Simulation summary

Hf$_{2}$TiSnC$_{4}$ (P3m1, no. 156); GGA-PBEsol (remark: doubtful: the k-points may have missed a band edge, or a crossing of bands); calculated band gap 0.95 eV
LaPdHgGa2 (F222); HISS+SOC; calculated band gap 0.00 eV
CsK$_{2}$Br$_{3}$ (I4/mmm, no. 139); HSE; calculated band gap 5.36 eV
ordered NiRhGe$_{0.5}$Si$_{0.5}$ (P4mm, no. 99); HSE; calculated band gap 0.00 eV
CoSnSb (F-43m, no. 216); PBEsol+DMFT; calculated band gap 0.00 eV
CuSc$_{5}$Te$_{8}$ (F-43m, no. 216); r2SCAN+rVV10; calculated band gap 0.70 eV
SnCdTeSe (P4/mmm, no. 123); HSE; calculated band gap 0.00 eV
tetradymite-type Sb$_{2}$Te$_{2}$Se (R-3m, no. 166), start: HSE06; GW (G0W0 from HSE06); calculated band gap 0.44 eV [lab value: band gap 0.34 eV (296 K, optical transmission)]
TiMoS$_{3}$Se (P3m1, no. 156), uniaxially strained by +2.25% along [11-20], zero transverse strain; HSE06+D3(BJ); calculated band gap 0.00 eV
C$_{20}$H$_{32}$O$_{6}$ (C2, no. 5); HSE; calculated band gap 5.52 eV
HfPdAgAl (F-43m, no. 216); r²SCAN; calculated band gap 0.00 eV
HgZn4Te5 (Imm2), (100) surface, 4.3 Å film; HSE; calculated band gap 2.84 eV
C$_{13}$H$_{14}$BrNO (P-1, no. 2); HSE; calculated band gap 3.55 eV
Na$_{2}$PbReCl$_{8}$ (P2/m, no. 10); HSE; calculated band gap 2.33 eV
B2 VRu, biaxial ε$_{∥}$ = -1.5%, (110) plane; TM; calculated band gap 0.00 eV [lab value: unstrained VRu (CsCl type, Pm-3m): band gap 0 eV (a metal, no gap)]
W3GaC2 (P63/mmc), -1.6% biaxial strain in the (0001) plane; r²SCAN; calculated band gap 0.00 eV
ordered Sn$_{1.5}$Si$_{1.5}$N$_{4}$ (Pm, no. 6); GGA-PBEsol; calculated band gap 1.42 eV
ScCoNiIn (F-43m, no. 216); r²SCAN; calculated band gap 0.00 eV
CrZn$_{3}$ (I4/mmm, no. 139), (001)-layered antiferromagnetic order; HSE; calculated band gap 0.00 eV
Sc$_{2}$AlN$_{3}$ (I4/mmm, no. 139), uniaxial [001] strain of +2.25%; HSE; calculated band gap 1.39 eV
TeSe (P1, no. 1), uniaxially strained by +1% along [100], zero transverse strain; r2SCAN+D3(BJ); calculated band gap 0.66 eV [lab value: unstrained Se0.5Te0.5 (alloy, P3121): optical gap 0.75 eV (approximate, nominal composition, optical absorption)]
B3 BeTe; evGW0; calculated band gap 3.30 eV [lab value: band gap 2.8 eV (zinc blende, 300 K, indirect, optical reflection)]
Ti$_{2}$WAl (Fm-3m, no. 225); r²SCAN; calculated band gap 0.00 eV
Cs2Hg2UTe4 (P2/m); HSE; calculated band gap 1.33 eV